Simulation summary

Formula  Space group  System  Theory  Remark  Result  experimental value
SrMg₅Cu₂  No. 71  -  r2SCAN  -  interband ε2 (0.5 eV) 104; interband ε2 (0.75 eV) 50; interband ε2 (1 eV) 25; interband ε2 (1.25 eV) 16; interband ε2 (1.5 eV) 14; interband ε2 (2 eV) 11  -
Cs2MoOF5  I4mm  -1.2% biaxial strain in the (001) plane  mBJ  -  largest spin moment on one atom 0.940 μB  -
Ca₂CdAs₂  No. 36  -  r²SCAN+rVV10  -  bulk over shear modulus 1.59; longitudinal sound speed 4.43 km/s; transverse sound speed 2.59 km/s; mean sound speed 2.87 km/s; Debye temperature 292 K; minimum lattice thermal conductivity 0.62 W/(m K)  -
glassy Sn₃₃.₃₃O₆₆.₆₇  -  substitutional copper impurity at the tin site (Cu_Sn), mean across sites  HSE06  this method missed its lab check; a learned potential made the glass  vertical level above valence band (charge -2 to -1) 0.62 eV; vertical level below conduction band (charge -2 to -1) 1.71 eV  -
HfN(100)/WSe₂ monolayer  -  -  r²SCAN+rVV10  -  unrelaxed work of separation 1.125 J/m²; spacing 2.953 Å; work function of the contact 2.284 eV; change of vacuum level on adding the sheet 1.761 eV  -
MgGa  No. 123  -  r2SCAN  -  field gradient Vzz (Mg) 0.08 ×10²¹ V/m²; field gradient's asymmetry (Mg) 0.00; quadrupole coupling size (Mg) 0.363 MHz; highest NQR line (Mg) 0.109 MHz; field gradient Vzz (Ga) -3.38 ×10²¹ V/m²; field gradient's asymmetry (Ga) 0.00  -
magnesium thioaluminate  No. 166  substitutional silicon impurity at the aluminum site (Si_Al)  HSE06  -  transition level above valence band (+1/-1) 1.84 eV; transition level below conduction band (+1/-1) 1.14 eV  -
MgCdSb₄  No. 20  -  r²SCAN+rVV10  -  lattice thermal conductivity in its best direction at 300 K by the Boltzmann equation in r2SCAN 1.25 W/(m K)  -
strontium monoaluminate  No. 62  -  r2SCAN  -  volume 10 Å³/atom  SrAl2O4 (P21): volume 13.71 Å³/atom (diffraction)
Y₂Sc₂GaN₅  No. 160  neutral interstitial nitrogen (Nᵢ), 30-site supercell, all Δμ = 0 relative to the elemental phases  HSE06  doubtful: it includes the strain energy of another functional's geometry  formation energy 2.5 eV  -
TiPd3In  C2/m  -  r2SCAN  -  mean Bader charge (Ti) 1.48 e; mean Bader charge (Pd) -0.67 e; mean Bader charge (In) 0.53 e  -
YPdSi  Pmmn  (010) surface, ending in half a plane of Y over Pd, Si, Pd, Si, 2 Y, Si, Pd, Si, Pd and 2 Y  r2SCAN  -  tensile surface stress averaged over directions 1.2 N/m  -
YSc₂Cu₄Ge₄  No. 71  -  r2SCAN  -  field gradient Vzz (Y) 2.44 ×10²¹ V/m²; field gradient's asymmetry (Y) 0.22; field gradient Vzz (Sc) 1.54 ×10²¹ V/m²; field gradient's asymmetry (Sc) 0.25; quadrupole coupling size (Sc) 8.20 MHz; highest NQR line (Sc) 1.75 MHz  -
Li₃Co₂FeO₆  No. 12  -  r²SCAN+U  the magnetic order is undecided  magnetic moment 0.1 μB/atom  -
Ca₂PtAuAl₄  No. 38  -  r2SCAN  -  states at the Fermi level 0.38 per eV per atom  -
RbPdPS₄  No. 140  -  r²SCAN+rVV10  -  electron mass (in the ab plane) 0.97 m_e; electron mass (along c) 0.49 m_e  -
tetragonal Pt₂Si(100) on top of rock-salt NiO(100)  -  -  r²SCAN+rVV10  -  shortest distance across 1.72 Å; interface dipole 0.97 eV  -
FeCo2B  Pnma  +1% biaxial strain in the (100) plane, other dimensions held  PBEsol  -  magnetic moment 1.1 μB/atom  -
La₃Rh₂  No. 148  -  r2SCAN  -  energy above hull 19 meV/atom; cohesive energy 5.22 eV/atom; density 7.81 g/cm³  -
Rb2KUO4  C2/m  -  HSE06  -  calculated band gap 3.6 eV  -
Ag2HgSiSe2S2  Fmm2  -  r2SCAN  -  largest longitudinal e 0.35 C/m²; largest longitudinal d 9.3 pC/N; largest shear d 24.1 pC/N; size of hydrostatic d 2.1 pC/N; largest longitudinal g 60.9 mV m/N; largest thickness coupling k2 0.9 %  -
Si₂HCl₅  No. 14  -  HSE06+D3  -  calculated band gap 6.1 eV  -
vanadium(V) fluoride  No. 62  -  HSE06  -  calculated least direct gap 4.80 eV; calculated band gap with spin-orbit coupling 4.79 eV  -
Pt2SeS  P-4m2  at 600 K  r2SCAN  -  frequency below which heat is carried in 100 nm grains (50%) 64 cm-1; frequency below which heat is carried in 100 nm grains (90%) 118 cm-1  -
VSe₅  -  substitutional molybdenum impurity at the vanadium site (Mo_V) in a sheet, sublattice concentration 1/6  TM  doubtful  work function 4.5 eV  -
KZrF₅·H₂O  No. 14  -  HSE06  -  calculated least direct gap 8.29 eV; calculated band gap with spin-orbit coupling 8.27 eV  -
zirconium(II) bromide  No. 2  -  r²SCAN+rVV10  without LO-TO splitting  highest zone-center phonon 251 cm-1  -
N-terminated diamond(110) with a Ta₅Si₃ overlayer  -  -  r2SCAN  -  interface energy 5.80 J/m²  -
Li₂CeSc₂Se₆  No. 12  -  r2SCAN  -  field gradient Vzz (Li) 0.014 ×10²¹ V/m²; field gradient's asymmetry (Li) 0.12; quadrupole coupling size (Li) 0.014 MHz; highest NQR line (Li) 0.007 MHz; field gradient Vzz (Ce) 5.25 ×10²¹ V/m²; field gradient's asymmetry (Ce) 0.47  -
W₃Rh₂Pt  No. 123  -  SevenNet-0 (machine-learned potential)  -  lowest optical phonon at the zone centre (negative if imaginary) 16.26 cm⁻¹  -
YMnAlO₅  No. 55  -  r²SCAN+U  -  rms displacement at 298 K (Y, a) 0.060 Å; rms displacement at 298 K (Y, b) 0.053 Å; rms displacement at 298 K (Y, c) 0.060 Å; rms displacement at 298 K (Mn, a) 0.055 Å; rms displacement at 298 K (Mn, b) 0.050 Å; rms displacement at 298 K (Mn, c) 0.048 Å  -
sodium monoxide  No. 225  -  r2SCAN  -  nearest neighbours (Na–O) 2.38 Å  -